Simulation summary

formula  space group  system  functional  result  expt.
YReB4 (yttrium rhenium boride)  Cmmm  -  GGA-PBE  volume 10.4 Å³/atom  -
zinc-blende cadmium sulphide  F-43m  -3.6% biaxial strain in the (001) plane  GGA-PBEsol  Poisson's ratio (Hill average) 0.391; longitudinal speed of sound in a polycrystal 4.213 km/s; transverse speed of sound in a polycrystal 1.785 km/s; elastic Debye temperature 207.6 K  unstrained CdS (P63mc): Poisson's ratio = 0.364 (isotropic average of measured elastic constants), transverse speed of sound = 1.79 km/s, Debye temperature = 219 K; unstrained CdS (wurtzite, P63mc): longitudinal speed of sound = 4.24 km/s
K2CoBr4  P21/m  -  r²SCAN+U  density 3.22 g/cm³; energy above competing phases -17 meV/atom  -
intermetallic VMoCo2  Fm-3m  -  r²SCAN  density 8.58 g/cm³; cohesive energy 4.93 eV/atom; states at Fermi level 0.812 per eV per atom  -